Simulation summary

Crystal & Space group & Case & Functional & Remark & Result & experimental value \\
\hline
CsSbF6 & R-3 & substitutional O impurity at the F site (OF) & r²SCAN with HSE06 band edges & - & unpaired electron number in the q = +1 state 2; unpaired electron number in the q = 0 state 1; unpaired electron number in the q = -1 state 0.00 & - \\
V3Mn2Pd & P4/mmm & - & HSE06 & - & theoretical band gap 0.00 eV & - \\
Mn2Sr2OSe2F2 & I4/mmm & - & r2SCAN & - & shear modulus 37.7 GPa; E 95.6 GPa; Poisson's ratio 0.27; ρ 5.11 g/cm^3; B 65.3 GPa; universal anisotropy factor AU 0.41 & - \\
SrO & P63/mmc & P63/mmc starting geometry & WC & - & average volume per atom 20.0 Å³ per atom & SrO (Fm-3m): volume 17.19 Å³/atom (298 K, diffraction) \\
β-Ga2O3 & - & vacancy–Ca defect pair (VGa–CaGa) & HSE06 & Ca_Ga–v_Ga(-3) may not be converged; Ca_Ga–v_Ga can rearrange into a lower defect; the host may rearrange around v_Ga(-2); v_Ga can rearrange into a lower defect & complex binding energy (isolated defects minus complex) for Ca_Ga[-] + V_Ga[2-] ⇌ (Ca_Ga-V_Ga)[3-] -0.19 eV & - \\
Nb4ZnGa & P4/mcc & - & r2SCAN & - & Nb 4d projected DOS at the Fermi level (states/eV per Nb atom) 0.85; Zn 3d projected DOS at the Fermi level (states/eV per Zn atom) 0.034; Ga 4s projected DOS at the Fermi level (states/eV per Ga atom) 0.013; Ga 4p projected DOS at the Fermi level (states/eV per Ga atom) 0.13 & - \\
CaPbB2O6 & R-3 & - & r2SCAN & - & E_hull 0.0 meV atom⁻¹; cohesive energy per atom 5.79 eV atom⁻¹; ρ 5.19 g/cm^3; formation enthalpy with spin-orbit coupling -2.327 eV atom⁻¹ & - \\
Sr3Cu2Si4 & C2/m & - & r2SCAN & - & elastic stiffness constant C46 -6.0 GPa & - \\
CuDyS2 & Pnma & - & r2SCAN & 4f levels left out & E_hull 0.0 meV atom⁻¹; ρ 5.85 g/cm^3 & - \\
Au3Pd4Ti & I4/mmm & - & r2SCAN & - & electronic density of states near the Fermi level (within about 0.4 eV) 0.490 states/eV per atom & - \\
Ga4PtSc & Cmcm & - & r2SCAN & - & elastic stiffness constant C11 151 GPa; elastic stiffness constant C12 68.6 GPa; elastic stiffness constant C13 97.9 GPa; elastic stiffness constant C22 232 GPa; elastic stiffness constant C23 71.6 GPa; elastic stiffness constant C33 124 GPa & - \\
SnZnAg2TeS3(001) surface & Cm & - & r²SCAN+rVV10 & - & specific surface energy 0.48 J/m² & - \\
Mo4Ru3Nb2 & P-3m1 & - & r2SCAN & - & ρ 10.38 g/cm^3; nearest-neighbor distance averaged over all atoms 2.602 angstrom; a 4.432 angstrom; unit-cell parameter c 8.209 angstrom; Ru-site bond distance averaged over the first neighbor shell 2.867 angstrom & - \\
(PH4)Cl·3HF & R3 & - & r²SCAN+rVV10 & - & average volume per atom 11.3 Å³ per atom & - \\
Mn2(AsO4)(OH) & Pnnm & at 300 K & r²SCAN+U & - & cubic anharmonic force as a percentage of the harmonic force at classical thermal displacements 17 & - \\
InAu8Sb4 & P-1 & - & r2SCAN & - & N(EF) with SOC 0.36 per eV per atom & - \\
Pt3STeSe4 & P1 & - & HSE06+D3(BJ) & doubtful: it relaxed to a cell whose proportions differ from the given one's by over 8% & theoretical band gap 0.00 eV & - \\
Au2AsP2 & C2/m & electrons & r²SCAN with spin–orbit coupling & The undoped crystal's own electrons and holes change the coefficient by 10 μV/K or more up to 10¹⁹ per cm³ at 300 K, up to 10²⁰ at 600 K and up to 10²⁰ at 900 K, and the second set's often at heavier doping and lower temperature too. Those values hang on the overlap, and on giving electrons and holes the same relaxation time. r2SCAN can close a real gap. HSE06 gives these bands no gap & absolute Seebeck coefficient S(T = 900 K) at doping level N = 1e+18 cm⁻³ -4 μV/K; absolute Seebeck coefficient S(T = 900 K) at doping level N = 1e+19 cm⁻³ -11 μV/K; absolute Seebeck coefficient S(T = 900 K) at doping level N = 1e+20 cm⁻³ -67 μV/K; absolute Seebeck coefficient S(T = 900 K) at doping level N = 1e+21 cm⁻³ -71 μV/K & - \\
CsCl-type TmCd & Pm-3m & - & r2SCAN & - & color coordinate L* 76; CIELAB a* (+ red, − green) 2; yellowness (b*) 2; colour coordinate C* (CIELAB) 2 & - \\
GaCuPd14 & Amm2 & - & r2SCAN & - & (ρλ)_max (worst transport axis) 16.8 ×10⁻¹⁶ Ω m²; degree of transport spin polarisation 6 % & - \\
MoCrP2 & P-3m1 & (1+1) SL & PBEsol+DMFT & - & largest screened d-shell local moment in the paramagnetic phase 0.398 Bohr magnetons; maximum instantaneous local moment of a d shell 1.968 Bohr magnetons; mass enhancement m*/m 1.317 & - \\
hexagonal Laves phase Fe2Nb & - & - & r²SCAN+D4 & - & a 4.878 angstrom; unit-cell parameter c 7.937 angstrom & a = 4.838, c = 7.885 Å (C14 Laves, powder XRD) \\
Ru3TiO8 & Immm & - & r2SCAN & without LO-TO splitting & highest phonon wavenumber at q = 0 (without LO–TO splitting) 736 1/cm & - \\
TaAg3S4 & P-43m & - & an optimally tuned hybrid (PBE-based, with a spin-orbit correction) & - & theoretical Eg,dir − Eg,fund (OT hybrid functional) 0.62 eV & - \\
MgZn4S3Te2 & Imm2 & - & r2SCAN & without LO-TO splitting & highest phonon wavenumber at q = 0 (without LO–TO splitting) 355 1/cm & - \\
wurtz-stannite CdLi2SiS4 & - & substitutional Ag impurity at the Cd site (AgCd) & HSE06 & further charges may be stable & (+/0) thermodynamic transition level above the valence band edge 0.40 eV; (+/0) thermodynamic transition level below the conduction band edge 3.47 eV; (0/-) thermodynamic transition level above the valence band edge 0.87 eV; (0/-) thermodynamic transition level below the conduction band edge 3.00 eV & - \\
Sc2Mn3Co & Cmcm & - & r²SCAN with spin–orbit coupling & - & μ_orb of Co (spins ∥ a) 0.033 Bohr magnetons; orbital magnetic moment of cobalt with spins along the b axis 0.034 Bohr magnetons & - \\
N2H8MnF6 & P63mc & - & r²SCAN+U+rVV10 & - & E_hull 31 meV atom⁻¹; ρ 2.55 g/cm^3 & - \\
Sr2ZnGe2O7 & P-421m & (100) surface, ending in O over Sr, from the bulk band edges & r2SCAN & - & surface ionization potential 7.31 eV & - \\
Y2TiNi4Ge3 & P-4m2 & - & r2SCAN & - & d ln μ/d ln V of the magnetic moment μ 1.84; B 132 GPa & - \\
Sc2BiO2 & I4/mmm & - & PBEsol & - & ωln including spin–orbit interaction 6.0 meV; clean-limit London penetration depth with spin-orbit coupling 54 nm; clean-limit coherence length with SOC 2766 nm; twice the first moment of the Eliashberg function α²F(ω) with SOC 83 meV² & - \\
PdRuAs & F-43m & - & r2SCAN & - & average volume per atom 15.8 Å³ per atom & - \\